Calculated properties

thallium scandium selenide (TlScSe2) (R-3m, No. 166) was studied in r2SCAN+rVV10, where its volume equals 26 Å³/atom.

Within DFT-r2SCAN, Hf2CH2 (P-3m1, No. 164) is found to have a magnetic moment of 0.0 μB/atom.

the Hf-Fe-Sn compound Hf3FeSn (P21/m, No. 11) was studied in DFT-r2SCAN, where its formation energy equals -0.2 eV/atom.

Within DFT-HSE06, potassium tantalum niobium oxide (K2TaNbO6) (Imm2, No. 44) is found to have a calculated smallest direct gap of 3.421 eV.

KZnB3O6 (P-1) was studied in DFT-r2SCAN, where its volume equals 12 Å³/atom. When it is measured, the volume is 12.24 Å³/atom (93 K, diffraction).

1T-CoTe2 was studied in DFT-HSE06 (remark: doubtful), where its mean Fermi velocity equals 8.168 10⁵ m/s.

CaCo2O4 (I41/a) was studied in r2SCAN+U, where its shear modulus equals 51 GPa and its Young's modulus equals 135 GPa.

Within r2SCAN+U, barium cobalt tantalum oxide (Ba2CoTaO6) (I4/mmm, No. 139) is found to have a distance to the next valence band of its spin of 0.00 eV.

Within DFT-PBEsol, the Pt-Cu-Ga compound PtCuGa4 (P4/mmm, No. 123) is found to have a density of states within about 0.2 eV of the Fermi level of 0.315 states/eV per atom, a shear modulus (Hill average) of 25.14 GPa, a Young's modulus (Hill average) of 70.03 GPa, an elastic constant C11 of 139.0 GPa, an elastic constant C12 of 82.97 GPa and an elastic constant C13 of 98.57 GPa.

an orthorhombic P(010)/trigonal Si3N4(10-10) junction was studied in r2SCAN+rVV10, where its work of separation equals 0.912 J/m², its shortest distance across equals 2.36 Å and its interface dipole equals -0.864 eV.

the La-Pd-Ag compound LaPd2Ag (R-3m, No. 166) was studied in DFT-r2SCAN, where its mean Bader basin volume (La) equals 21.8 Å³, its mean Bader basin volume (Pd) equals 21.7 Å³ and its mean Bader basin volume (Ag) equals 20.4 Å³.

rubidium neptunium oxide (Rb2NpO4) (I4/mmm, No. 139) was studied in r2SCAN+rVV10, where its density equals 6.13 g/cm³, its energy above competing phases equals -122 meV/atom and its cohesive energy equals 5.31 eV/atom.

Gd3AlVS7 (P63) was studied in DFT-r2SCAN, where its hole mass (in the ab plane) equals 12 m_e and its hole mass (along c) equals 0.91 m_e.

magnesium protactinium oxide (MgPa4O10) (I4/m, No. 87) was studied in DFT-r2SCAN, where its volume equals 13 Å³/atom.

Within DFT-r2SCAN, La3Pt4Zn7 (C2/m) is found to have a bulk modulus of 98 GPa.

N-type conduction in Cu2GeS3 (Imm2, No. 44) was studied in r2SCAN + SOC (remark: The undoped crystal's own electrons and holes change the coefficient by 10 μV/K or more up to 10¹⁹ per cm³ at 300 K, up to 10²⁰ at 600 K and up to 10²⁰ at 900 K, and the second set's often at heavier doping and lower temperature too. Those values hang on the overlap, and on giving electrons and holes the same relaxation time. r2SCAN can close a real gap. HSE06 gives these bands a gap of 0.65 eV), where its Seebeck coefficient at 600 K (doping 1e+18 per cm³) equals -40 μV/K, its Seebeck coefficient at 600 K (doping 1e+19 per cm³) equals -47 μV/K, its Seebeck coefficient at 600 K (doping 1e+20 per cm³) equals -99 μV/K and its Seebeck coefficient at 600 K (doping 1e+21 per cm³) equals -60 μV/K.

Sr3CaPt2 (C2/m) was studied in DFT-r2SCAN, where its elastic constant (C46) equals -0.4 GPa.

the GaAs0.625Sb0.375/AlAs0.75Sb0.25 interface, coherently strained to (001)-oriented InP was studied in HSE06 + SOC, where its electron barrier from the first layer into the second equals 0.297 eV, its hole barrier from the first layer into the second equals 0.566 eV, its calculated first layer's gap equals 0.637 eV and its calculated second layer's gap equals 1.500 eV.

A randomly mixed alloy of Y0.25Ca0.75PtGe2 (Immm, No. 71) was studied in DFT-r2SCAN, where its volume equals 20 Å³/atom.

Within PBE0, a neutral O vacancy defect (Va_O) in lithium beryllium vanadium oxide (LiBeVO4) (I-4, No. 82) is found to have a change of the net moment by a vacancy of 0.00 μB.

Within r2SCAN with HSE06 band edges, an O vacancy defect (Vac_O) in RbH2PO3 (P21/c, No. 14) (Wyckoff 4e, x = 0.33, y = 0.13, z = 0.76) (remark: further charges may be stable) is found to have a transition level above valence band (+2/0) of 2.94 eV and a transition level below conduction band (+2/0) of 5.16 eV.

Within r2SCAN shifted to the HSE06 gap, lead cadmium fluoride (PbCd2F6) (C2/m, No. 12) is found to have a refractive index at long wavelengths of 1.59, an electronic permittivity of 2.53, a refractive index at 589 nm of 1.61, a birefringence at long wavelengths of 0.015, a birefringence at 589 nm of 0.017 and a Abbe number of 41.

YCr2As3 (R-3c) was studied in r2SCAN+rVV10, where its formation energy equals -0.7 eV/atom.

Within r2SCAN+D3(BJ), platinum silver bromide (PtAgBr6) (C2/m, No. 12) is found to have a mean distance from the Pt site to its 6 nearest neighbours of 2.490 Å.